DFT results

ZrAtBr₃ in Cc, no. 9 by r2SCAN+rVV10 → average Bader volume of Zr 13.6 Å^3, average Bader volume of At 51.9 Å^3, average Bader volume of Br 37.7 Å^3
full-Heusler GaZrCo₂ in Fm3̄m, no. 225 by DFT-r2SCAN → d(log moment)/d(log volume) 1.67, K 152 GPa
Ti₂CaO₅ in Pbam, no. 55, antisite titanium on the calcium sublattice by r2SCAN with HSE06 band edges (remark: further charges may be stable) → triple donor level (3+/2+) above E_v 1.10 eV, triple donor level (3+/2+) below E_c 3.19 eV, double donor level (2+/+) above E_v 3.47 eV
Ga₄InCuSe₈ in P4̄2m, no. 111 by DFT-r2SCAN → Fröhlich α for holes 1.1, electron Fröhlich coupling constant 0.31
Pd₂LuSi₂ in I4/mmm, no. 139, (103) facet, Pd-terminated, with Si beneath by DFT-r2SCAN → E_vac − E_F 4.25 eV
Cs₂AgZnS₅C₅N₅ in Pmn2₁, no. 31 by DFT-r2SCAN → hole mass along the b-axis 0.52 m_e, hole eff. mass (a direction) 28 m_e
Ru₆WSi₅ in Cmmm, no. 65 by optB86b-vdW → N(E) within ~0.4 eV of E_F 0.673 states/eV per atom
MgZn2S2Te in Imm2 by DFT-PBEsol (remark: without LO-TO splitting) → maximum zone-center phonon frequency (no LO-TO splitting) 342 cm^-1
Zn₃PdY₂ in Pmm2, no. 25 by DFT-r2SCAN → ħω_p (intraband, unscreened) 4.61 eV, lowest bare plasma energy over all polarisations 4.23 eV, lowest plasmon frequency 12.59 eV, plasmonic figure of merit −ε′/ε″ at 633 nm 1.1, percentage of solar radiation absorbed by an opaque slab 30 %, visible light transmittance of a 10 nm film 42 %
La₂SrSi₂ in P4/mbm, no. 127 by DFT-r2SCAN → Drude plasma energy ħΩ_p 1.92 eV, root mean square (RMS) electron velocity on the Fermi surface 3.43 ×10⁵ m/s, ρλ 48.4 ×10⁻¹⁶ Ω m², min. plasma freq. 1.91 eV, maximum Drude plasma frequency 1.93 eV, ρλ product along the best axis 47.8 ×10⁻¹⁶ Ω m²
TlCrSe₂O₈ in P3̄, no. 147 by DFT-r2SCAN → E_hull 8 meV atom⁻¹, crystal binding energy relative to isolated atoms 3.90 eV/atom, theoretical density 4.99 g/cm^3, formation energy E_f calculated with spin–orbit coupling (SOC) -1.100 eV/atom
PdNb₅ in Cmmm, no. 65 by DFT-r2SCAN (remark: metallic, and in good metals electrons carry most of the heat) → B/G 3.01, v_l 5.42 km s⁻¹, shear wave velocity 2.60 km s⁻¹, mean sound velocity v_m 2.93 km s⁻¹, Debye characteristic temperature 336 K, minimum lattice thermal conductivity 0.88 W/mK
Al₅Pd₃Ru₃Ge in Cmm2, no. 35 by MS-PBEl → N(E) within ~0.4 eV of E_F 0.226 states/eV per atom
InCo₂MnC in P4/mmm, no. 123 by DFT-r2SCAN → shear modulus 79.6 GPa, Young modulus 201 GPa, negative ratio of transverse to axial strain 0.26, theoretical density 8.24 g/cm^3, K 138 GPa, Ranganathan–Ostoja-Starzewski anisotropy index 0.25
Sn₂Au₃Ca₂ in R3̄m, no. 166 by DFT-r2SCAN → shear modulus 26.1 GPa, Young modulus 69.1 GPa, negative ratio of transverse to axial strain 0.33, theoretical density 9.42 g/cm^3, K 63.6 GPa, Ranganathan–Ostoja-Starzewski anisotropy index 0.44
PtCo₂Sc₆ in Immm, no. 71 by DFT-r2SCAN → density of states at the Fermi energy including spin-orbit interaction 0.70 per eV per atom, E_coh (SOC) 4.72 eV/atom
AlScZnS₄ in Imma, no. 74 by DFT-r2SCAN → zinc phonon band centre 141 cm^-1, scandium phonon band centre 222 cm^-1, aluminum phonon band centre 256 cm^-1, sulfur phonon band centre 259 cm^-1
NaCmSe₂ in R3̄m, no. 166 by r2SCAN+rVV10 → electron effective mass 0.63 m_e
Ti₃B₂O in C2/m, no. 12 by HSE12s → computed band-gap energy 0.00 eV
Sc₂La₂Sb₂P in I4/mmm, no. 139 by r2SCAN+rVV10 → absorption cross section per unit volume of a small sphere in water from 400 to 700 nm 13 μm²/μm³, absorption cross section per unit volume of a small sphere in water from 700 to 1350 nm 10 μm²/μm³
NbTiO₄ in I4̄m2, no. 119, keeping the HfNbO₄ lattice by EV93 → spin polarisation of the electronic states near the Fermi level 82.45 %, largest atomic spin magnetic moment 0.588 μ_B
CuSc₂Mg₂ in I4/mmm, no. 139, under uniaxial strain of -0.5% in the [100] direction by OFR2 → N(E) within ~0.2 eV of E_F 0.716 states/eV per atom
PtLaCa in Cmcm, no. 63 by DFT-HSE06 → formation energy per atom -0.86 eV/atom
HgSn₂O₂Cl₂ in C2/m, no. 12 by HISS → computed direct band gap 3.211 eV
defect chalcopyrite In₂CdTe₄ by vdW-DF-cx → lattice constant a 6.259 Å, c-axis lattice parameter 12.396 Å; vs experimental value: a = 6.205, c = 12.41 Å (defect chalcopyrite, 298 K)
Li₄P₂S₆ in P3̄m1, no. 164 by DFT-r2SCAN → volume per atom 17.7 Å³/atom; vs experimental value: Li4P2S6 (P321): volume = 17.53 Å³/atom (298 K, diffraction)
NaTiO₅As in P2₁/c, no. 14, at T = 300 K by DFT-r2SCAN → median MFP of heat-carrying phonons 13 nm, median v_g (heat carriers) 3.2 km s⁻¹, median heat-carrier lifetime 3.3 ps
PdCuSbS₃ in P2₁2₁2₁, no. 19 by DFT-r2SCAN → volume per atom 20.1 Å³/atom
GeSiAs2 in Cm by DFT-r2SCAN → computed band-gap energy 0.85 eV
Ni15CuZn4 in P4/mmm by DFT-r2SCAN → formation energy per atom -0.07 eV/atom
C₁₂H₁₇N₃O₃ in P1̄, no. 2 by DFT-HSE06 → computed min. direct gap 2.78 eV, computed E_g^SOC 2.76 eV
Ru₄Zr₂ScEr in P4/mmm, no. 123, (104) facet by DFT-r2SCAN → E_vac − E_F 4.01 eV